Co5Ni3 in Cmmm, +1.5% uniaxial deformation along [100] by DFT-PBEsol → volume 10.4 Å³/atom
Cr3Ir13 in Amm2 by PET-OMat-S (machine-learned potential) → volume 14.1 Å³/atom
PdV2Te4 in I41/amd by r2SCAN+rVV10 → volume 24.2 Å³/atom
ordered CaZn2Al0.5Ga1.5 in C222 by DFT (LDA) → volume 17.8 Å³/atom
MnCo2Sn3 in Cmmm, -1% (100) biaxial strain by PET-OMat-S (machine-learned potential) → volume 17.8 Å³/atom
ordered AlAs0.5Sb0.5 in Fdd2 by DFT-PBEsol → volume 25.9 Å³/atom
PbTiF6 in R-3m by DFT-r2SCAN → volume 13.2 Å³/atom
ScHfPd3 in C2/m by DFT-r2SCAN → volume 17.2 Å³/atom
Na4AuPu3S8 in C2/m by DFT-r2SCAN → volume 23.2 Å³/atom
BaAu2O2 in I41/amd by DFT-r2SCAN → volume 19.1 Å³/atom
Ag2SeO4 in Fddd by DFT-r2SCAN → volume 14.8 Å³/atom; vs measured: volume 14.60 Å³/atom (diffraction)
VAg4 in Fmmm by SevenNet-0 (machine-learned potential) → volume 16.9 Å³/atom